tetragonal BaMoO4 was studied in PET-OMAD-S (machine-learned potential), where its mean linear thermal expansion coefficient at 300 K equals 14.08 10⁻⁶/K, its mean Grüneisen parameter at 300 K equals 1.271, its heat capacity at constant pressure at 300 K equals 119.16 J/(mol K) and its entropy at 298.15 K equals 153.54 J/(mol K). In the lab, it shows a linear thermal expansion coefficient of 8.53 10⁻⁶/K (powder, 298 to 1273 K, high-temperature X-ray diffraction), a heat capacity of 118.4 J/(mol K) (298.15 K, low-temperature calorimetry) and a standard entropy of 142 J/(mol K) (precipitated).

Within PET-OMAD-S (machine-learned potential), ordered Ta0.75Nb0.25C [Pm-3m] is found to have a mean linear thermal expansion coefficient at 300 K of 6.422 10⁻⁶/K, a mean Grüneisen parameter at 300 K of 2.058, a heat capacity at constant pressure at 300 K of 37.36 J/(mol K) and an entropy at 298.15 K of 44.88 J/(mol K).

Within PBEsol, Mg2Si [Fm-3m] is found to have a mean linear thermal expansion coefficient at 300 K of 13.96 10⁻⁶/K, a mean Grüneisen parameter at 300 K of 1.345, a heat capacity at constant pressure at 300 K of 68.58 J/(mol K) and an entropy at 298.15 K of 76.47 J/(mol K). Experimentally, Mg2Si (Fm-3m) has a linear thermal expansion coefficient of 14.8 10⁻⁶/K (CaF2 type), a Grüneisen parameter of 1.17 (polycrystal, 295 K, macroscopic value from thermal expansion and calorimetry), a heat capacity of 67.84 J/(mol K) (C1, 298 K) and a standard entropy of 81.6 J/(mol K) (298 K).

Within PET-OMAD-S (machine-learned potential), Ti4FeRe3 [Im-3m] is found to have a mean linear thermal expansion coefficient at 300 K of 6.965 10⁻⁶/K, a mean Grüneisen parameter at 300 K of 1.649, a heat capacity at constant pressure at 300 K of 185.20 J/(mol K) and an entropy at 298.15 K of 230.40 J/(mol K).

Within PET-OMAD-S (machine-learned potential), PtAu [P4/mmm] is found to have a mean linear thermal expansion coefficient at 300 K of 11.17 10⁻⁶/K, a mean Grüneisen parameter at 300 K of 2.875, a heat capacity at constant pressure at 300 K of 50.02 J/(mol K) and an entropy at 298.15 K of 85.58 J/(mol K).

Ag2AlGaTe4 [I-4] was studied in PBEsol, where its mean linear thermal expansion coefficient at 300 K equals 6.093 10⁻⁶/K, its mean Grüneisen parameter at 300 K equals 0.683, its heat capacity at constant pressure at 300 K equals 191.68 J/(mol K) and its entropy at 298.15 K equals 343.68 J/(mol K).

L12 TiAl3 was studied in PET-OMAD-S (machine-learned potential), where its mean linear thermal expansion coefficient at 300 K equals 10.58 10⁻⁶/K, its mean Grüneisen parameter at 300 K equals 1.296, its heat capacity at constant pressure at 300 K equals 89.84 J/(mol K) and its entropy at 298.15 K equals 95.20 J/(mol K). In the lab, TiAl3 (I4/mmm) shows a linear thermal expansion coefficient of 14 10⁻⁶/K. In the lab, TiAl3 (γ, I4/mmm) shows a standard entropy of 94.6 J/(mol K) (298 K). In the lab, TiAl3 (I4/mmm) shows a heat capacity of 90.48 J/(mol K) (powder, 298.15 K, adiabatic calorimetry).

Within PBEsol, ordered HfSi0.25Ge0.75S [I-42m] is found to have a mean linear thermal expansion coefficient at 300 K of 8.652 10⁻⁶/K, a mean Grüneisen parameter at 300 K of 1.615, a heat capacity at constant pressure at 300 K of 69.06 J/(mol K) and an entropy at 298.15 K of 85.14 J/(mol K).

AlB2-type ZrB2 was studied in PBEsol, where its mean linear thermal expansion coefficient at 300 K equals 4.652 10⁻⁶/K, its mean Grüneisen parameter at 300 K equals 1.329, its heat capacity at constant pressure at 300 K equals 48.18 J/(mol K) and its entropy at 298.15 K equals 34.92 J/(mol K). In experiments on it, the linear thermal expansion coefficient is 6 10⁻⁶/K (298 to 1273 K, approximate), the heat capacity is 48.37 J/(mol K) (AlB2 type, 298 K) and the standard entropy is 35.9 J/(mol K) (298 K).

fluorite-type BaF2 was studied in PET-OMAD-S (machine-learned potential), where its mean linear thermal expansion coefficient at 300 K equals 20.57 10⁻⁶/K, its mean Grüneisen parameter at 300 K equals 1.898, its heat capacity at constant pressure at 300 K equals 72.54 J/(mol K) and its entropy at 298.15 K equals 98.94 J/(mol K). In experiments on it, the Grüneisen parameter is 1.797 (fluorite, 298 K), the heat capacity is 71.04 J/(mol K) (300.69 K) and the standard entropy is 23.03 cal/(mol K) (298 K).

Within LDA, BeTe [F-43m] (at 4 GPa) is found to have a mean linear thermal expansion coefficient at 300 K of 5.180 10⁻⁶/K, a mean Grüneisen parameter at 300 K of 0.772, a heat capacity at constant pressure at 300 K of 39.66 J/(mol K) and an entropy at 298.15 K of 49.98 J/(mol K). In the lab, BeTe (F-43m) at ambient pressure shows a linear thermal expansion coefficient of 7.66 10⁻⁶/K (300 K, handbook value).

Within PET-OMAD-S (machine-learned potential), zinc-blende GaP (at 2 GPa) is found to have a mean linear thermal expansion coefficient at 300 K of 4.152 10⁻⁶/K, a mean Grüneisen parameter at 300 K of 0.591, a heat capacity at constant pressure at 300 K of 43.66 J/(mol K) and an entropy at 298.15 K of 53.66 J/(mol K). Experimentally, GaP (F-43m) at ambient pressure has a Grüneisen parameter of 0.76 (high-temperature value, thermal expansion) and a standard entropy of 53.2 J/(mol K) (298 K). Experimentally, GaP (zincblende, F-43m) has a linear thermal expansion coefficient of 5.3 10⁻⁶/K (single crystal, 300 K, n-type, 1-8e16 cm-3). Experimentally, GaP (zincblende, F-43m) at ambient pressure has a heat capacity of 43.903 J/(mol K) (300 K).

Within PBEsol, rock-salt SrS [Fm-3m] (at 3 GPa) is found to have a mean linear thermal expansion coefficient at 300 K of 10.39 10⁻⁶/K, a mean Grüneisen parameter at 300 K of 1.341, a heat capacity at constant pressure at 300 K of 47.44 J/(mol K) and an entropy at 298.15 K of 64.60 J/(mol K). As measured, SrS (Fm-3m) at ambient pressure has a heat capacity of 48.7 J/(mol K) (298 K) and a standard entropy of 69.1 J/(mol K) (298 K). As measured, SrS (rock salt, Fm-3m) at ambient pressure has a linear thermal expansion coefficient of 14 10⁻⁶/K (298 K).

Within PET-OMAD-S (machine-learned potential), fcc Al (at 5 GPa) is found to have a mean linear thermal expansion coefficient at 300 K of 15.91 10⁻⁶/K, a mean Grüneisen parameter at 300 K of 2.080, a heat capacity at constant pressure at 300 K of 22.93 J/(mol K) and an entropy at 298.15 K of 24.11 J/(mol K). When Al (Fm-3m) at ambient pressure is measured, the linear thermal expansion coefficient is 24 10⁻⁶/K (350 K), the Grüneisen parameter is 2.2 (295 K, from tabulated expansion), the heat capacity is 24.3 J/(mol K) (at STP) and the standard entropy is 28.33 J/(mol K) (298.15 K).

SrCaO2 [P4/mmm] was studied in PET-OMAD-S (machine-learned potential), where its mean linear thermal expansion coefficient at 300 K equals 14.23 10⁻⁶/K, its mean Grüneisen parameter at 300 K equals 1.747, its heat capacity at constant pressure at 300 K equals 90.40 J/(mol K) and its entropy at 298.15 K equals 103.36 J/(mol K).

rock-salt RbCl was studied in PBE, where its mean linear thermal expansion coefficient at 300 K equals 41.82 10⁻⁶/K, its mean Grüneisen parameter at 300 K equals 1.646, its heat capacity at constant pressure at 300 K equals 52.16 J/(mol K) and its entropy at 298.15 K equals 98.40 J/(mol K). Measurements on it find a linear thermal expansion coefficient of 36 10⁻⁶/K (293 K), a Grüneisen parameter of 0 (NaCl structure, low-temperature limit (T to 0 K)), a heat capacity of 51.21 J/(mol K) (rock-salt, 298 K) and a standard entropy of 95.9 J/(mol K) (B1, 298.15 K).